{"compound": "Mn8O13F3", "space_group": "P1, #1", "method": "r2SCAN+U", "average volume per atom [Å³/atom]": 9.8}
{"compound": "YTi2N2", "space_group": "Immm, #71", "method": "r2SCAN", "average volume per atom [Å³/atom]": 13.8}
{"compound": "ZnZrO3", "space_group": "R-3", "method": "rigid-ion Morse (force field)", "average volume per atom [Å³/atom]": 11.7}
{"compound": "BeCu2Cl4", "space_group": "I-42m, #121", "system": "at 8 GPa", "method": "PBEsol+D3(BJ)", "average volume per atom [Å³/atom]": 16.0}
{"compound": "Sc4As3S", "space_group": "Cmmm", "method": "r2SCAN", "average volume per atom [Å³/atom]": 19.8}
{"compound": "ZrIrB4", "space_group": "Pbam, #55", "method": "r2SCAN", "average volume per atom [Å³/atom]": 9.7}
{"compound": "LiNbO3-type LiTaO3", "method": "SCAN", "average volume per atom [Å³/atom]": 10.4, "measured": "volume 10.56 Å³/atom (diffraction)"}
{"compound": "RaAgSF", "space_group": "P4/nmm, #129", "method": "SCAN", "average volume per atom [Å³/atom]": 22.1}
{"compound": "Y6CrGe", "space_group": "P4/mmm, #123", "method": "r2SCAN", "average volume per atom [Å³/atom]": 28.2}
{"compound": "RbKCo4Te4", "space_group": "C2/m, #12", "system": "↑↓↑↓ spin stacking of (110) planes", "method": "LDA", "average volume per atom [Å³/atom]": 22.3}
{"compound": "NiRhB", "space_group": "Fdd2, #43", "method": "r2SCAN", "average volume per atom [Å³/atom]": 10.8}
{"compound": "PbCdSiS4", "space_group": "P212121", "method": "r2SCAN+rVV10", "average volume per atom [Å³/atom]": 24.1}
{"compound": "MoSiSb", "space_group": "I4mm, #107", "method": "LDA", "average volume per atom [Å³/atom]": 16.5}
{"compound": "Ba3ScRuSbO4", "space_group": "P4/nmm", "method": "r2SCAN+rVV10", "average volume per atom [Å³/atom]": 19.5}
{"compound": "Hf2SnSe6", "space_group": "R-3, #148", "method": "r2SCAN+D3(BJ)", "average volume per atom [Å³/atom]": 25.9}
{"compound": "InSn4Te5", "space_group": "R-3m, #166", "method": "r2SCAN+rVV10", "average volume per atom [Å³/atom]": 31.2}